DFT results

Within PBE, Sc2Pt2SnTe [I-42d] is found to have a formation enthalpy of -1.1 eV per atom.
Within PBEsol, hcp zinc [P6$_3$/mmc] is found to have a D$_{calc}$ of 7.690 g/cc, an average nearest-neighbour interatomic distance of 2.613 Å, a unit cell dimension a of 2.613 Å, a cell length c of 4.774 Å and a mean Zn-site bond distance (CN = 12) of 2.719 Å. Measurements on it find a density of 7130 kg/m³ (293 K) and a = 2.66, c = 4.95 Å (hcp).
Within r²SCAN+rVV10, fully quasi-harmonic, NaOH [Pbcm] is found to have an orientationally averaged coefficient of linear thermal expansion α$_L$ at 300 K from fully quasiharmonic r²SCAN calculations of 50.2 ppm/°C.
Within PET-OMAD-S (machine-learned potential), w-BN [P63mc] (at 4 GPa) is found to have a second-order elastic constant C$_{44}$ of 317.2 GPa, an isotropic Poisson ratio (VRH) of 0.140, an aggregate compressional wave velocity V$_P$ of 15.69 km/s, an isotropic aggregate V$_S$ of 10.15 km/s and a Debye temperature from elastic constants of 1845 K. Measurements on BN (F-43m) find a Poisson's ratio of 0.12 (single crystal, dense-aggregate value from single-crystal elastic constants). Measurements on BN (w-BN (wurtzite), P63mc) at ambient pressure find a Debye temperature of 1460 K. Measurements on BN (wurtzite, P63mc) at ambient pressure find a longitudinal speed of sound of 16000 m/s (orientational average, inelastic X-ray scattering) and a transverse speed of sound of 11450 m/s (orientational average, inelastic X-ray scattering).
VMoP$_2$ [P$\bar{6}$m2] was studied in r2SCAN, where its formation enthalpy equals -0.8 eV per atom.
bismuth indate [Pnma] was studied in r²SCAN+rVV10, where its net magnetization equals 0.0 μB/atom.
Within r2SCAN, tetragonal Ba$_2$EuCu$_3$O$_6$ is found to have a D$_{calc}$ of 6.63 g/cc, a formation energy ΔE$_{cp}$ relative to the most competing phases of -28 meV per atom, a cohesive energy E$_c$ of 4.91 eV per atom and a DOS(E$_F$) of 0.52 per eV per atom.
ReSb4 [P-1] was studied in PBEsol, where its unit cell dimension a equals 6.340 Å, its cell length b equals 7.053 Å, its cell length c equals 7.099 Å, its D$_{calc}$ equals 8.589 g/cc, its average nearest-neighbour interatomic distance equals 2.647 Å and its minimum atomic pair distance r$_{min}$ equals 2.627 Å.